First-principles data

Calculations on LaMg₃ in P6₃/mmc with DFT (r2SCAN) (remark: metallic, and in good metals electrons carry most of the heat) yield an electronic thermal conductivity by Wiedemann Franz at 300 K of 6.7 W/(m K), a bulk over shear modulus of 2.41, a longitudinal sound speed of 4.22 km/s, a transverse sound speed of 2.18 km/s, a mean sound speed of 2.44 km/s, a Debye temperature of 241 K and a minimum lattice thermal conductivity of 0.52 W/(m K).
With DFT (r2SCAN), we obtain for Sc₃Pt₂In₃ in P6̄2m (remark: metallic, and in good metals electrons carry most of the heat) an electronic thermal conductivity by Wiedemann Franz at 300 K of 25 W/(m K), a bulk over shear modulus of 2.18, a longitudinal sound speed of 4.30 km/s, a transverse sound speed of 2.29 km/s, a mean sound speed of 2.56 km/s, a Debye temperature of 280 K and a minimum lattice thermal conductivity of 0.67 W/(m K).
With DFT (r2SCAN), we obtain for Ta₄ZnGeC₂ in P6̄m2 (remark: metallic, and in good metals electrons carry most of the heat) an electronic thermal conductivity by Wiedemann Franz at 300 K of 12 W/(m K), a bulk over shear modulus of 2.09, a longitudinal sound speed of 5.05 km/s, a transverse sound speed of 2.73 km/s, a mean sound speed of 3.05 km/s, a Debye temperature of 375 K and a minimum lattice thermal conductivity of 1.0 W/(m K).
With DFT (r2SCAN), we obtain for TaMn2B4 in Immm (remark: metallic, and in good metals electrons carry most of the heat) an electronic thermal conductivity by Wiedemann Franz at 300 K (PBEsol) of 61 W/(m K), a bulk over shear modulus of 1.21, a longitudinal sound speed of 7.83 km/s, a transverse sound speed of 4.91 km/s, a mean sound speed of 5.41 km/s, a Debye temperature of 779 K and a minimum lattice thermal conductivity of 2.3 W/(m K).
With DFT (r2SCAN), we obtain for YB2C2 in I4/mcm (remark: metallic, and in good metals electrons carry most of the heat) an electronic thermal conductivity by Wiedemann Franz at 300 K of 49 W/(m K), a bulk over shear modulus of 1.49, a longitudinal sound speed of 8.92 km/s, a transverse sound speed of 5.31 km/s, a mean sound speed of 5.88 km/s, a Debye temperature of 806 K and a minimum lattice thermal conductivity of 2.3 W/(m K). As measured, YB2C2 (P4/mbm) has a Debye temperature of 680 K (polycrystal, calorimetric, T^3 term of the heat capacity).
With DFT (r2SCAN), we obtain for Ti4GaC3 in P63/mmc (remark: metallic, and in good metals electrons carry most of the heat) an electronic thermal conductivity by Wiedemann Franz at 300 K of 38 W/(m K), a bulk over shear modulus of 1.26, a longitudinal sound speed of 8.62 km/s, a transverse sound speed of 5.36 km/s, a mean sound speed of 5.90 km/s, a Debye temperature of 770 K and a minimum lattice thermal conductivity of 2.1 W/(m K).
Calculations on Ni₂AlSi in P6₃/mmc with DFT (r2SCAN) (remark: metallic, and in good metals electrons carry most of the heat) yield an electronic thermal conductivity by Wiedemann Franz at 300 K of 130 W/(m K), a bulk over shear modulus of 1.88, a longitudinal sound speed of 7.22 km/s, a transverse sound speed of 4.03 km/s, a mean sound speed of 4.49 km/s, a Debye temperature of 584 K and a minimum lattice thermal conductivity of 1.6 W/(m K).
With DFT (r2SCAN), we obtain for BaC6 in P63/mmc (remark: metallic, and in good metals electrons carry most of the heat) an electronic thermal conductivity by Wiedemann Franz at 300 K of 86 W/(m K), a bulk over shear modulus of 1.55, a longitudinal sound speed of 8.21 km/s, a transverse sound speed of 4.83 km/s, a mean sound speed of 5.36 km/s, a Debye temperature of 692 K and a minimum lattice thermal conductivity of 1.9 W/(m K).
Calculations on Mg₄Rh₇As₆ in Im3̄m with DFT (r2SCAN) (remark: metallic, and in good metals electrons carry most of the heat) yield an electronic thermal conductivity by Wiedemann Franz at 300 K of 12 W/(m K), a bulk over shear modulus of 2.13, a longitudinal sound speed of 5.52 km/s, a transverse sound speed of 2.97 km/s, a mean sound speed of 3.31 km/s, a Debye temperature of 395 K and a minimum lattice thermal conductivity of 1.0 W/(m K).
Calculations on epsilon-tantalum nitride in P6̄2m (calculated at 300 K) with DFT (r2SCAN) (remark: metallic, and in good metals electrons carry most of the heat; the lattice part leaves out scattering by electrons, so may be too high) yield an electronic thermal conductivity by Wiedemann Franz at 300 K of 64 W/(m K), a lattice thermal conductivity (a) of 140 W/(m K), a lattice thermal conductivity (b) of 140 W/(m K) and a lattice thermal conductivity (c) of 320 W/(m K). Experiment gives it a thermal conductivity of 9.54 W/(m K) (ε, hexagonal) and a thermal conductivity of 8.31 W/(m K) (ε, hexagonal).
With DFT (r2SCAN), we obtain for Ca3MgO in Pm-3m (remark: metallic, and in good metals electrons carry most of the heat) an electronic thermal conductivity by Wiedemann Franz at 300 K of 46 W/(m K), a bulk over shear modulus of 1.67, a longitudinal sound speed of 6.02 km/s, a transverse sound speed of 3.48 km/s, a mean sound speed of 3.86 km/s, a Debye temperature of 396 K and a minimum lattice thermal conductivity of 0.86 W/(m K).
Calculations on ThSbTe in P4/nmm with r²SCAN+rVV10 (remark: metallic, and in good metals electrons carry most of the heat) yield an electronic thermal conductivity by Wiedemann Franz at 300 K (r2SCAN) of 25 W/(m K), a bulk over shear modulus of 2.12, a longitudinal sound speed of 3.72 km/s, a transverse sound speed of 2.01 km/s, a mean sound speed of 2.24 km/s, a Debye temperature of 215 K and a minimum lattice thermal conductivity of 0.45 W/(m K).
With DFT (r2SCAN), we obtain for Zr₅Ga₃O in P6₃/mcm (remark: metallic, and in good metals electrons carry most of the heat) an electronic thermal conductivity by Wiedemann Franz at 300 K of 5.3 W/(m K), a bulk over shear modulus of 1.66, a longitudinal sound speed of 5.88 km/s, a transverse sound speed of 3.40 km/s, a mean sound speed of 3.77 km/s, a Debye temperature of 430 K and a minimum lattice thermal conductivity of 1.0 W/(m K).
Calculations on YRhB₄ in Pbam with DFT (r2SCAN) (remark: metallic, and in good metals electrons carry most of the heat) yield an electronic thermal conductivity by Wiedemann Franz at 300 K (PBEsol) of 19 W/(m K), a bulk over shear modulus of 1.41, a longitudinal sound speed of 8.20 km/s, a transverse sound speed of 4.96 km/s, a mean sound speed of 5.48 km/s, a Debye temperature of 752 K and a minimum lattice thermal conductivity of 2.1 W/(m K).
Calculations on alpha-Zr in P63/mmc (at 300 K) with DFT (r2SCAN) (remark: metallic, and in good metals electrons carry most of the heat; the lattice part leaves out scattering by electrons, so may be too high) yield an electronic thermal conductivity by Wiedemann Franz at 300 K of 17 W/(m K), a lattice thermal conductivity (a) of 12 W/(m K), a lattice thermal conductivity (b) of 12 W/(m K) and a lattice thermal conductivity (c) of 12 W/(m K). In experiments on Zr (P63/mmc), the thermal conductivity is 22 W/(m K) (hexagonal, 293 K) and the thermal conductivity is 23 W/(m K) (hcp, 298 K).
Calculations on Zr3CuC in Cmcm with DFT (r2SCAN) (remark: metallic, and in good metals electrons carry most of the heat) yield an electronic thermal conductivity by Wiedemann Franz at 300 K (PBEsol) of 18 W/(m K), a bulk over shear modulus of 2.02, a longitudinal sound speed of 5.83 km/s, a transverse sound speed of 3.18 km/s, a mean sound speed of 3.55 km/s, a Debye temperature of 409 K and a minimum lattice thermal conductivity of 1.0 W/(m K).